Simulation summary

intermetallic LaScGa6 [P4/mmm] / r²SCAN / cell volume per atom: 19.5 Å^3/atom
zinc succinate [C2/c] / r2SCAN+rVV10 / cell volume per atom: 9.4 Å^3/atom; vs measured: volume = 10.05 Å³/atom (125 K, diffraction)
zirconium ditelluride [R-3m], at a pressure of 1.5 GPa / r2SCAN+D3(BJ) / cell volume per atom: 30.3 Å^3/atom
Rb2ZnF2I2 [I4/mmm] / r²SCAN / cell volume per atom: 27.0 Å^3/atom
Mg3BeTe4 [P-43m] / r2SCAN+rVV10 / cell volume per atom: 30.4 Å^3/atom
Sn2TiS3Se3 [P3m1], at a pressure of 1 GPa / LDA / cell volume per atom: 21.2 Å^3/atom
Sc4SnO2Se [P-6m2] / LDA / cell volume per atom: 15.1 Å^3/atom
intermetallic LaSc2Cu6 [P6/mmm] / r²SCAN / cell volume per atom: 17.1 Å^3/atom
CaLa2Ru [P4/mmm] / r²SCAN / cell volume per atom: 32.5 Å^3/atom
Ti2GeO6 [C2/m] / r2SCAN+U / cell volume per atom: 11.1 Å^3/atom
4H-silicon carbide, at a pressure of 2.5 GPa / PBEsol / cell volume per atom: 10.2 Å^3/atom; vs measured: SiC (R3m) at ambient pressure: volume = 10.36 Å³/atom (diffraction)
intermetallic MoRu7 [Fmm2] / r²SCAN / cell volume per atom: 13.7 Å^3/atom
zirconium titanium nitride ZrTi2N3 [I4/mmm], uniaxial strain ∥ [110]: -1.5% / BLYP / cell volume per atom: 10.9 Å^3/atom
copper indium tungsten oxide CuInW2O8 [C2/c] / r2SCAN+D3(BJ) / cell volume per atom: 11.5 Å^3/atom; vs measured: volume = 11.68 Å³/atom (diffraction)
BeH2 [I-42d], -2.4% uniaxial strain along [100] / BEEF-vdW / cell volume per atom: 8.5 Å^3/atom; vs measured: unstrained BeH2 (Ibam): volume = 8.09 Å³/atom (diffraction)
gadolinium oxychloride [P4/nmm], uniaxial strain ∥ [001]: +3% / PBEsol / cell volume per atom: 17.1 Å^3/atom
cesium thallium copper chloride CsTl2CuCl5 [I4/mcm] / r2SCAN+rVV10 / cell volume per atom: 28.3 Å^3/atom
thallium indium fluoride TlInF6 [P-31c] / r²SCAN / cell volume per atom: 15.0 Å^3/atom
cesium actinium oxide Cs4AcO4 [C2/m] / r2SCAN+rVV10 / cell volume per atom: 25.7 Å^3/atom
LiNb3O8 [C2/c] / HISS / cell volume per atom: 11.3 Å^3/atom; vs measured: LiNb3O8 (P21/c): volume = 11.40 Å³/atom (diffraction)
B2O3 [Aea2] / r²SCAN / cell volume per atom: 7.3 Å^3/atom; vs measured: B2O3 (P3121): volume = 9.05 Å³/atom (diffraction)
C28H28Cu2I2N6S2 [P-1] / r2SCAN+rVV10 / cell volume per atom: 10.9 Å^3/atom
Pt3TeSe3S2 [Cm], -3% biaxial strain in the (010) plane / PBEsol / cell volume per atom: 19.5 Å^3/atom
intermetallic Sr2FeIr [R3m] / r2SCAN+rVV10 / cell volume per atom: 31.2 Å^3/atom